CaSr5O6 (C2/m), p-type carriers / r2SCAN with spin–orbit coupling / Seebeck coefficient at 900 K (doping 1e+18 per cm³): 874 μV/K / Seebeck coefficient at 900 K (doping 1e+19 per cm³): 676 μV/K / Seebeck coefficient at 900 K (doping 1e+20 per cm³): 478 μV/K / Seebeck coefficient at 900 K (doping 1e+21 per cm³): 282 μV/K
Ni12FeAs3 (P4/mmm) / r²SCAN / electrons per atom (filled shells, As 4p): 3.8 / band centre from the Fermi level (filled shells, As 4p): -5.78 eV
A15 Mo3Ge (Pm-3n) / r²SCAN / bulk modulus: 253 GPa
Mg2IrGa (P63/mmc) / r²SCAN / nearest neighbours (Ir–Ga): 2.50 Å / nearest neighbours (Mg–Ir): 2.84 Å
Ru5Sc2B2Sb (P4/mbm) / r²SCAN / field gradient Vzz (Sc): -2.31 ×10²¹ V/m² / field gradient's asymmetry (Sc): 0.33 / quadrupole coupling size (Sc): 12.3 MHz / highest NQR line (Sc): 2.61 MHz / field gradient Vzz (B): 0.09 ×10²¹ V/m² / field gradient's asymmetry (B): 0.17
GaPdAu2 (Fmmm) / r²SCAN / plasma frequency: 5.39 eV / rms Fermi velocity: 7.80 ×10⁵ m/s / resistivity times mean free path: 14.0 ×10⁻¹⁶ Ω m² / lowest plasma frequency: 4.81 eV / highest plasma frequency: 6.34 eV / resistivity times mean free path along best axis: 11.0 ×10⁻¹⁶ Ω m²
PtNi7 (Fm-3m) / r²SCAN / absorption of a small sphere in water (400 to 700 nm): 13 μm²/μm³ / absorption of a small sphere in water (700 to 1350 nm): 3.5 μm²/μm³
C9H10ClNO (P-1) / r2SCAN+rVV10 / bulk modulus: 11 GPa
YCsSeS (P6_3mc) / r2SCAN+rVV10 shifted to the HSE06 gap / refractive index at 589 nm (across c): 2.36 / refractive index at 589 nm (along c): 2.29
Ni6Lu3Si2 (Im-3m) / r²SCAN / shear modulus: 83 GPa / Young's modulus: 208 GPa
Fe3O4 (Imma) / r2SCAN+U / volume: 10.7 Å³ per atom [experimental value: Fe3O4 (Fd-3m): volume 10.53 Å³/atom (8 K, diffraction)]
Ta3B4 on Si(111) / r2SCAN with HSE06 band edges (remark: this method failed its lab check) / electron barrier: 0.43 eV / hole barrier: 0.69 eV
iron monosilicide (FeSi) (Pm-3m) / r²SCAN / bulk modulus: 269 GPa [experimental value: bulk modulus 225 GPa (powder, experimental equation of state to 67 GPa)]
GdTa7O19 (P-6c2) / r²SCAN / other spins edge below the valence band top: 0.00 eV / other spins edge above the conduction band bottom: 0.03 eV
YAsS (I4/mmm) / HSE / calculated band gap: 0.00 eV
rocksalt lead selenide (Fm-3m), p-type carriers / r2SCAN with spin–orbit coupling (remark: The undoped crystal's own electrons and holes change the coefficient by 10 μV/K or more up to 10¹⁸ per cm³ at 300 K, up to 10¹⁹ at 600 K and up to 10²⁰ at 900 K, and the second set's often at heavier doping and lower temperature too. Those values hang on the gap, and on giving electrons and holes the same relaxation time. r2SCAN usually makes a gap too narrow. HSE06 gives these bands a gap of 0.14 eV) / Seebeck coefficient at 300 K (doping 1e+18 per cm³): 167 μV/K / Seebeck coefficient at 300 K (doping 1e+19 per cm³): 114 μV/K / Seebeck coefficient at 300 K (doping 1e+20 per cm³): 61 μV/K / Seebeck coefficient at 300 K (doping 1e+21 per cm³): 59 μV/K
Ba5Ru2O11 (C2/c) / r²SCAN / net magnetic moment: 0.00 μB per atom
glassy 89SiO₂–11TiO₂ (mol%) / r2SCAN+rVV10 (remark: a learned potential made the glass; this method failed its lab check; its conductivities tend to be low) / Allen-Feldman thermal conductivity at 300 K: 0.904 W/(m K) / thermal diffusivity at 300 K: 0.525 mm²/s
ZnDyCsSe3 (Cmcm), calculated at 300 K / r2SCAN+rVV10 / lattice thermal conductivity: 1.5 W/(m K) / isotopically pure lattice thermal conductivity: 1.6 W/(m K) / lattice thermal conductivity in 100 nm grains: 1.2 W/(m K) / lattice thermal diffusivity: 1.1 mm²/s / isochoric heat capacity: 1.36 MJ/(m³ K) / heat capacity weighted anharmonic linewidth percent of frequency: 1.9
La6Sb4O12Se3 (Fd-3m) / r²SCAN / mean phonon frequency (La): 131 cm-1 / mean phonon frequency (Sb): 157 cm-1 / mean phonon frequency (O): 390 cm-1 / mean phonon frequency (Se): 92 cm-1
SnTiZrS6 (P3m1), uniaxial strain ∥ [11-20]: +2%, transverse dimensions constant / HSE06+D3(BJ) / lowest optical phonon at the zone centre (negative if imaginary): 28.75 cm⁻¹
Mo2BaO4 (I4_1/amd), at the lattice parameters of CaMo2O4 / LDA+U / calculated band gap: 1.05 eV
SrU2S5 (P21/c) / r²SCAN / field gradient Vzz (Sr): 3.85 ×10²¹ V/m² / field gradient's asymmetry (Sr): 0.36 / quadrupole coupling size (Sr): 28.4 MHz / highest NQR line (Sr): 4.68 MHz
N-Si glass (42.9 at.% Si, balance N), point defect Bi_Si, mean value for the sites sampled / HSE (remark: this method failed its lab check in oxides; a learned potential made the glass) / transition level above valence band (+1/0): 0.80 eV / transition level below conduction band (+1/0): 3.41 eV / transition level above valence band (0/-1): 1.24 eV / transition level below conduction band (0/-1): 2.97 eV / transition level above valence band (+1/-1): 1.02 eV / transition level below conduction band (+1/-1): 3.19 eV
ScTaO4 (C2/c) / TM / volume: 11.1 Å³ per atom
Li5Rb2B7O14 (Ama2) / r²SCAN (remark: signs depend on the cell's orientation) / second-harmonic coefficient (d33): 0.58 pm/V / second-harmonic coefficient (d32): -0.42 pm/V / second-harmonic coefficient (d31): -0.40 pm/V
Bi2HoO4I (P4/mmm) / r²SCAN / shear modulus: 42.5 GPa / Young's modulus: 107 GPa / Poisson ratio: 0.26 / density: 8.75 g/cm³ / hydrostatic bulk modulus: 67.3 GPa / universal anisotropy index: 1.3
AlB2-type CrB2 (P6/mmm), +2.25% biaxial strain in the (11-20) plane / r2SCAN+SOC / density of states within about 0.2 eV of the Fermi level: 0.376 states/eV per atom / largest spin moment on one atom: 2.262 μB / largest orbital moment on one atom, in size: 0.011 μB [experimental value: CrB2 (P6/mmm): ordered moment 0.5 μB (for Cr, in a cycloidal order, by neutron scattering, on a very thin sample)]
InSbS4 (P2/m), uniaxial strain ∥ [010]: -1.5%, transverse dimensions constant / MACE-MPA-0+D3(BJ) (machine-learned potential) (remark: doubtful: it relaxed to a cell whose proportions differ from the given one's by over 8%) / lowest optical phonon at the zone centre (negative if imaginary): 75.80 cm⁻¹
trigonal Mg3Sb2 (0001) on a cubic CdTe (111)B substrate / r2SCAN+rVV10 with HSE06 band edges / valence offset (film less substrate): 0.67 eV / conduction offset (film less substrate): -0.11 eV
HfSc2Te4 (Cmmm) / PET-OMat-S (machine-learned potential) / lowest optical phonon at the zone centre (negative if imaginary): 42.91 cm⁻¹
manganese tetrathiomolybdate (MnMoS4) (Cmm2) / r2SCAN+rVV10 / hole density of states mass: 1.2 m_e / effective density of valence states at 300 K: 3.4e+19 per cm³ / distance to the next valence band of its spin: 0.43 eV